Computed values

Crystal & Symmetry & Case & Theory & Remark & Result & measured \\
\hline
(111) CsCl-type ThBi surface & - & half a plane of Bi termination above Th & r2SCAN+rVV10 & - & isotropic part of the surface stress tensor (positive for tension) 1.2 N/m & - \\
MgCu2O3 & Pmmn & Bi_Cu center, Bi doping level: 12.5% & HSE06 hybrid DFT & doubtful: the cells may differ in a second way, such as a distortion that only some of them made, so their differences needn't come from the stated change & average DOS within approximately ±0.4 eV of the Fermi level 0.159 states/eV per atom & - \\
(010) Zr3AlN surface & Cmcm & half a plane of Al termination above 2 Zr & r2SCAN meta-GGA & - & vertical relaxation of surface aluminum (negative towards the centre of the slab) -0.12 Å & - \\
MnCoTe & F-43m & - & HSE06 hybrid DFT & - & average DOS within approximately ±0.2 eV of the Fermi level 0.363 states/eV per atom; spin polarization around the Fermi energy 95.90 %; largest local magnetic moment (spin contribution) 4.281 μ_B & - \\
La3P2Te & P-3m1 & - & r2SCAN+rVV10 & - & elastic modulus c11 125 GPa; elastic modulus c12 38.3 GPa; elastic modulus c13 52.3 GPa; elastic modulus c33 111 GPa; elastic modulus c44 56.4 GPa; elastic modulus c14 20.6 GPa & - \\
Sn7Se2Te5 & C2/m & sheared by +4.5% between the [100] and [010] axes & r2SCAN meta-GGA & doubtful: differences from other cells or methods may come from unequal k-meshes, smearings or other settings & frequency of the lowest Γ-point optical mode (negative values denote imaginary frequencies) -64.51 cm⁻¹ & - \\
UMn2Ge2 & I4/mmm & +1.2% biaxial strain in the (001) plane & HLE17 & doubtful & magnetization M 0.8 μB/atom & UMn2Ge2 (I4/mmm): net moment 1.2 μB/atom (roughly, at a low temperature, by pulsed-field magnetisation, on a single crystal) \\
MnNi2 & C2/m & +1.5% [010] uniaxial strain & PBEsol+DMFT & - & maximum long-time d-shell magnetic moment in the paramagnetic phase 3.310 μ_B; largest instantaneous d-shell magnetic moment 3.524 μ_B & - \\
c-BN(110)/WP2 interface & - & - & r2SCAN with HSE06 band edges & this method failed its lab check & n-type SBH 3.16 eV; p-type SBH 2.62 eV & - \\
(20-1) ZnAl10O16 surface & Cm & - & r2SCAN meta-GGA & - & surface formation energy 1.5 J/m² & - \\
columbite-type MnV2O6 & - & - & PBEsol+U & - & ε_∞ 7.93; lowest optical phonon frequency at Γ 70 cm⁻¹; highest zone-centre phonon wavenumber with the longitudinal-optical (LO) correction 868 cm⁻¹; static birefringence Δn(0) 1.30; lowest polar phonon frequency 118 cm⁻¹ & - \\
SrCaZnAl & Amm2 & - & r2SCAN meta-GGA & - & modulus of rigidity (G) 18.7 GPa; Young's modulus (Y) 46.9 GPa; Poisson's ratio (μ) 0.26; D_calc 3.04 g/cc; bulk modulus B 32.0 GPa; universal anisotropy index A^U 1.1 & - \\
K2TiSi3O9 & R3 & - & HSE06 hybrid DFT & - & theoretical direct gap E_g^dir 5.39 eV & - \\
Sr2CuAu3Sb4 & P-4m2 & - & r2SCAN+rVV10 & - & modulus of the copper nuclear quadrupole coupling e²Qq/h 5.91 MHz; Cu NQR frequency ν_NQR (highest line) 2.96 MHz & - \\
RbKSb2O4 & C2 & - & r2SCAN meta-GGA & - & mean atomic volume 20 Å^3/atom & - \\
Ti2Ru3Ir3Al4 & Imm2 & Rh_Ir center (next to 6 Al, 4 Ir, 2 Ru and 2 Ti), on 1 of 6 sublattice sites & DFT (PBEsol) & - & ΔE_sub -0.2 eV & - \\
Sc3VN4 & P63/mmc & - & r2SCAN meta-GGA & - & mean atomic volume 11 Å^3/atom & - \\
SrYAgSe3 & P21/m & at 300 K & r2SCAN+rVV10 & - & 100 × F_cubic/F_harmonic at classical thermal displacements 20; percentage contribution of four-phonon processes to the scattering of heat-carrying phonons 10; 100 × κ_C/(κ_P + κ_C) 12 & - \\
La3Rh2Ge7 & Cmmm & - & r2SCAN meta-GGA & - & closest Rh–Ge contact distance 2.45 Å; closest La–Ge contact distance 3.10 Å & - \\
VNi5Zn4 & P4/mmm & - & r2SCAN meta-GGA & - & absorption cross section per unit volume of a small sphere in water from 400 to 700 nm 19 μm²/μm³; absorption cross section per unit volume of a small sphere in water from 700 to 1350 nm 4.3 μm²/μm³ & - \\
CdIn2SiO6 & R3 & (0001) plane strained biaxially by +2.25%, remaining dimensions unchanged & EV93 & - & theoretical direct gap E_g,dir 1.732 eV & - \\
CoPd4Pt & C2/m & - & r2SCAN meta-GGA & - & mean Bader effective charge Q_B of Co 0.65 e; mean Bader effective charge Q_B of Pd -0.08 e; mean Bader effective charge Q_B of Pt -0.33 e & - \\
(10-110) Hf5CN4 surface & R-3m & Hf5CN4 termination above Hf5CN4 & r2SCAN meta-GGA & - & vertical relaxation of surface nitrogen (negative towards the centre of the slab) 0.04 Å; vertical relaxation of surface carbon (negative towards the centre of the slab) 0.08 Å & - \\
romarchite (SnO) & - & p-type carriers & r2SCAN + spin-orbit coupling & The undoped crystal's own electrons and holes change the coefficient by 10 μV/K or more up to 10²⁰ per cm³ at 300 K, up to 10²⁰ at 600 K and up to 10²⁰ at 900 K, and the second set's often at heavier doping and lower temperature too. Those values, of which some even have their sign reversed, hang on the gap, and on giving electrons and holes the same relaxation time. r2SCAN usually makes a gap too narrow. HSE06 gives these bands a gap of 0.27 eV & thermopower S with 1e+18 carriers/cm³ at 600 K -88 μV/K; thermopower S with 1e+19 carriers/cm³ at 600 K -73 μV/K; thermopower S with 1e+20 carriers/cm³ at 600 K 93 μV/K; thermopower S with 1e+21 carriers/cm³ at 600 K 69 μV/K & - \\